{"formula": "In2S3", "sg": "I4_1/amd, No. 141", "measured": "volume 23.49 Å³/atom (293 K, diffraction)", "xc": "r²SCAN", "mean atomic volume [Å³/atom]": 24.1}
{"formula": "KLiZrCl6", "sg": "P-31c, No. 163", "xc": "r2SCAN+rVV10", "formation energy from the elements [eV atom⁻¹]": -2.22}
{"formula": "Cu2InBSe4", "sg": "I-4, No. 82", "xc": "GGA-PBEsol", "magnetization M [μ_B/atom]": 0.00}
{"formula": "Ba3LaV3O12", "sg": "Cm", "xc": "r²SCAN", "number of electrons in occupied 3d states per V atom": 3.0, "VBM-referenced center of mass of the occupied V 3d partial DOS [eV]": -2.71, "number of electrons in occupied 2p states per O atom": 4.9, "VBM-referenced center of mass of the occupied O 2p partial DOS [eV]": -1.68}
{"formula": "C20H32Cl2CuN4O12", "sg": "P-1, No. 2", "xc": "HSE", "calculated min. direct gap [eV]": 2.66}
{"formula": "PuAmO3", "sg": "Pnma, No. 62", "xc": "r2SCAN+U", "formation energy from the elements [eV atom⁻¹]": -3.32}
{"formula": "SrZnIn6", "sg": "P4/mmm, No. 123", "xc": "r²SCAN", "real permittivity ε′ at 633 nm": -8.7, "imaginary permittivity ε″ at 633 nm": 26}
{"formula": "La2Cu3Sn", "sg": "Fmmm, No. 69", "xc": "r²SCAN", "DOS at E_F [per eV per atom]": 0.69}
{"formula": "Au2PdIn", "sg": "I4/mmm", "xc": "SevenNet-l3i5 (machine-learned potential)", "lowest zone-center optical phonon frequency (negative if imaginary) [cm⁻¹]": 44.03}
{"formula": "GdBiTe3", "sg": "R3m, No. 160", "xc": "r2SCAN+rVV10", "maximum magnetic moment on an individual atom [μB]": 7.03, "magnetization [T]": 0.00, "energy of the lowest non-ferromagnetic order relative to the ferromagnetic state [meV per magnetic atom]": -1}
{"formula": "LaSc3Zn2", "sg": "P4/mmm, No. 123", "xc": "r²SCAN", "ρλ along the worst axis [×10⁻¹⁶ Ω m²]": 68.2}
{"formula": "Y2Rh3Al", "sg": "R-3m, No. 166", "xc": "r²SCAN", "intraband plasma frequency [eV]": 4.00, "root-mean-square Fermi velocity [×10⁵ m/s]": 5.11, "product of resistivity and mean free path [×10⁻¹⁶ Ω m²]": 16.6, "minimum plasma energy ħω_p [eV]": 3.33, "maximum plasma frequency [eV]": 5.08, "ρ × λ (best axis) [×10⁻¹⁶ Ω m²]": 11.3}
{"formula": "54HfO2·46TiO2 glass", "xc": "r2SCAN+rVV10", "remark": "a learned potential made the glass", "ρ [g/cm³]": 7.067, "elastic modulus (E) [GPa]": 129.938, "⟨CN_cation⟩": 6.060, "average bond length d_avg [Å]": 2.034, "formation energy E_f [eV atom⁻¹]": -3.531}
{"formula": "ordered Ga0.5Al1.5O3", "sg": "P-1, No. 2", "case": "at 600 K", "xc": "r²SCAN", "lattice thermal conductivity along the a axis [W/m-K]": 9.7, "κ_L along b [W/m-K]": 12, "lattice part of the thermal conductivity along c [W/m-K]": 8.7}
{"formula": "Y2Au3GaAl4", "sg": "P-4m2", "xc": "r²SCAN", "resistivity temperature coefficient α at 300 K [% per K]": 0.36, "electrical resistivity at 77 K [μΩ cm]": 3.3, "300 K resistivity of a 8 nm line along the most conductive of the three axes [μΩ cm]": 30, "current-weighted electron mean free path at 300 K [nm]": 8.7, "Drude lifetime τ_D at T = 300 K [fs]": 10, "κ_e (Wiedemann–Franz, 300 K) [W/m-K]": 41}
{"formula": "C14H28N2O8", "sg": "P-1, No. 2", "xc": "r2SCAN+rVV10", "convex hull distance ΔE_hull [meV atom⁻¹]": 112, "cohesive energy (E_coh) [eV atom⁻¹]": 4.43, "mass density [g/cm³]": 1.47}
{"formula": "Li2SiSSe2", "sg": "Imm2, No. 44", "case": "on the lattice of Li2GeSSe2", "xc": "GGA-PBEsol", "lowest zone-center optical phonon frequency (negative if imaginary) [cm⁻¹]": 46.94}
{"formula": "Sr2Ag2Sn", "sg": "C2/c, No. 15", "case": "(110) slab, outermost layer 2 Sr, subsurface Ag", "xc": "r²SCAN", "vacuum work function [eV]": 2.57}
{"formula": "xenotime-type LuPO4", "xc": "an estimate of Ce³⁺'s light (PBEsol ΔSCF and a learned potential's force constants)", "Ce(III) luminescence Stokes shift (est.) [eV]": 0.08, "estimated FWHM of each of the two Ce³⁺ emission bands at 300 K [meV]": 128}
{"formula": "FePd4", "sg": "I4/m", "xc": "r²SCAN", "intraband plasma frequency [eV]": 4.27, "root-mean-square Fermi velocity [×10⁵ m/s]": 3.59, "product of resistivity and mean free path [×10⁻¹⁶ Ω m²]": 13.3, "minimum plasma energy ħω_p [eV]": 3.89, "maximum plasma frequency [eV]": 4.45, "ρ × λ (best axis) [×10⁻¹⁶ Ω m²]": 13.3}
{"formula": "RbH2BrF8", "sg": "C2/m, No. 12", "xc": "r2SCAN shifted to the HSE06 gap", "optical absorption edge at 1 μm⁻¹ (direct transitions only) [eV]": 5.10, "calculated absorption edge offset above E_g [eV]": 0.04, "optical absorption edge at 10 μm⁻¹ (direct transitions only) [eV]": 5.10, "linear absorption coefficient (direct transitions, 589 nm) [per μm]": 0.00, "ideal solar conversion efficiency of a 0.5 micron thick PV cell without phonon-assisted absorption [%]": 0.0}
{"formula": "VCoSi", "sg": "Pnma, No. 62", "xc": "r²SCAN", "C11 [GPa]": 336, "C12 [GPa]": 137, "C13 [GPa]": 114, "C22 [GPa]": 255, "C23 [GPa]": 137, "C33 [GPa]": 396}
{"formula": "AsTeF", "sg": "P2_1, No. 4", "xc": "r2SCAN+rVV10", "formation energy from the elements [eV atom⁻¹]": -0.99}
{"formula": "Ta(110) grown on AgInS2(101)", "xc": "r2SCAN+rVV10", "remark": "this method failed a lab check: work of separation", "interfacial work of separation [J/m²]": 3.05}
{"formula": "Sr2RhIrIn4", "sg": "Amm2, No. 38", "xc": "r²SCAN", "number of electrons in occupied 5p states per In atom": 2.2, "occupied In 5p band center relative to the Fermi level [eV]": -2.61}
{"formula": "LiPaTiO5", "sg": "C2/c, No. 15", "xc": "HSE", "calculated min. direct gap [eV]": 5.15, "bandgap calculated with spin–orbit coupling (SOC) [eV]": 4.85, "calculated min. direct gap (incl. SOC) [eV]": 4.85}
{"formula": "pyrite-type ZnSe2", "sg": "Pa-3", "case": "holes", "xc": "HSE06 + spin-orbit coupling", "maximum PF/τ at 300 K [×10¹⁰ W/(m K² s)]": 17, "maximum PF/τ at 600 K [×10¹⁰ W/(m K² s)]": 43, "maximum PF/τ at 900 K [×10¹⁰ W/(m K² s)]": 68}
{"formula": "CuPuSnS3", "sg": "P2_1/m, No. 11", "xc": "r2SCAN shifted to the HSE06 gap", "refractive index in the long-wavelength limit": 2.85, "ε_∞": 8.10, "real refractive index (589 nm)": 3.31, "long-wavelength birefringence": 0.082, "refractive-index anisotropy at 589 nm": 0.464, "optical absorption edge at 1 μm⁻¹ (direct transitions only) [eV]": 1.79}
{"formula": "ZrSi2 on AlGaSb2(001)", "xc": "r²SCAN", "interfacial energy [J/m²]": 0.438}
{"formula": "LuHPo", "sg": "P-6m2", "xc": "HSE", "calculated electronic band gap [eV]": 1.82}
{"formula": "ilmenite-type TlSbO3", "xc": "r2SCAN+rVV10", "Pugh's ratio B/G": 1.67, "longitudinal sound velocity [km s⁻¹]": 3.29, "v_t [km s⁻¹]": 1.90, "mean sound velocity v_m [km s⁻¹]": 2.11, "Debye temperature θ_D [K]": 243, "minimum lattice thermal conductivity [W/m-K]": 0.59}
{"formula": "ZrRhCo4", "sg": "F-43m, No. 216", "xc": "OFR2", "DOS within ~0.2 eV of E_F [states/eV per atom]": 1.154, "spin polarization P close to the Fermi level [%]": -66.46, "highest spin magnetic moment among all atomic sites [μB]": 1.608}